Computed values

With r²SCAN+rVV10, we obtain for Ge4SiS6 in Cc an E above hull of 123 meV/atom, a cohesive energy per atom of 3.89 eV per atom and a calculated density of 3.26 g/cm3.

Calculations on R32 Ni3Se2(01-12) on Pbcn Mo2C(010) with r²SCAN+rVV10 yield a separation work of 2.84 J m-2, a shortest interatomic distance across the interface of 1.86 Å and a contact potential difference Φ(Ni3Se2) − Φ(Mo2C) of 0.68 eV.

Calculations on cation-ordered wurtzite Zn3WN4 with r2SCAN yield a refractive index for light polarized along the a axis of 2.505, a n (E ∥ b) of 2.477 and a refractive index for polarisation parallel to the c-axis of 2.572.

Calculations on In3AsS3 in Cm with r²SCAN and r²SCAN+rVV10 (remark: signs depend on the cell's orientation) yield a Pockels coefficient r42 of 6.71 pm/V, a Pockels coefficient r11 of -3.69 pm/V, a Pockels coefficient r23 of 2.67 pm/V, a Pockels coefficient r62 of -2.00 pm/V, a Pockels coefficient r53 of 1.89 pm/V and a Pockels coefficient r51 of -1.73 pm/V.

Calculations on Zn substituting for Ge in Sr2NiGe in R3m (1 in 7) with r2SCAN yield a substitution energy of 1.15 eV.

Calculations on Sc4CoNi2Ir intermetallic in R-3m with r2SCAN yield a log-log slope of magnetic moment versus volume of 2.17 and a bulk modulus (K) of 120 GPa.

With r2SCAN, we obtain for TaNbMn2 intermetallic in P4/mmm a N(EF) of 0.25 per eV per atom.

Calculations on PaSc2Fe in Cmcm with r2SCAN yield a heat of formation of -0.01 eV per atom.

With r²SCAN+U+rVV10, we obtain for VBrCl3 in P2_1/m an E above hull of 103 meV/atom and a calculated density of 2.66 g/cm3.

Experimentally, As2Te3 (C2/m) has a formation enthalpy of -37.7 kJ/mol (monoclinic, 298.15 K). Calculations on alpha-As2Te3 in C2/m with RPBE (remark: it relaxed far from the starting structure) yield a heat of formation of 0.01 eV per atom.

With r2SCAN, we obtain for magnesium hafnium nitride (MgHfN2) in Pnma a maximum phonon frequency of 774 cm-1, an ωLO,max at Γ of 774 cm-1, a DOS-weighted average phonon frequency ωav of 383 cm-1, a first-moment Debye temperature of 735 K, a largest frequency gap in the phonon band structure of 23 cm-1 and a zero-point energy (ZPE) of 71.2 meV/atom.

Calculations on Ho2O2S in P-3m1 with r²SCAN shifted to the HSE06 gap (remark: 4f levels left out) yield an energy at which direct absorption first reaches 1 per micrometre of 4.79 eV, a theoretical energy difference ΔE (absorption onset minus band gap) of 0.67 eV, an energy at which direct absorption first reaches 10 per micrometre of 5.56 eV, a direct optical absorption coefficient α at λ = 589 nm of 0.00 per μm and an ideal solar cell efficiency η (thickness L = 0.5 μm, direct absorption) of 0.0 %.

When YPtSb (F-43m) is measured, the band gap is 0.16 eV (high-temperature resistivity). Calculations on YPtSb in F-43m with HSEsol yield a theoretical Eg (direct) of 1.04 eV, a calculated density of 9.77 g/cm3 and an energy relative to the most stable decomposition products of -202 meV/atom.

Calculations on iridium vanadium silicide (Ir2VSi) in P4/mmm with r2SCAN yield an average QTAIM atomic volume of Ir of 18.4 Å3, an average QTAIM atomic volume of V of 10.0 Å3 and an average QTAIM atomic volume of Si of 7.0 Å3.

Calculations on electrons in TlSe-type InGaTe2 in I4/mcm with r²SCAN with spin–orbit coupling (remark: The undoped crystal's own electrons and holes change the coefficient by 10 μV/K or more up to 10²⁰ per cm³ at 300 K, up to 10²⁰ at 600 K and up to 10²⁰ at 900 K, and the second set's often at heavier doping and lower temperature too. Those values hang on the overlap, and on giving electrons and holes the same relaxation time. r2SCAN can close a real gap. HSE06 gives these bands a gap of 0.05 eV) yield a peak thermoelectric power factor per relaxation time at 600 K for a thermopower magnitude of 100 μV/K or more of 25 ×10¹⁰ W/(m K² s).

Calculations on a missing oxygen atom in monoclinic LaBO3 (at (0.83, 0.25, 0.88), Wyckoff 2e, for the growth condition that minimizes the defect's E_f) with r²SCAN with HSE06 band edges yield a charge-state +2 formation energy (EF at the VB maximum) of -5.53 eV, a charge-state +1 formation energy (EF at the VB maximum) of -1.58 eV, a charge-state 0 formation energy (EF at the VB maximum) of 1.74 eV, a charge-state -1 formation energy (EF at the VB maximum) of 6.93 eV and a charge-state -2 formation energy (EF at the VB maximum) of 12.45 eV.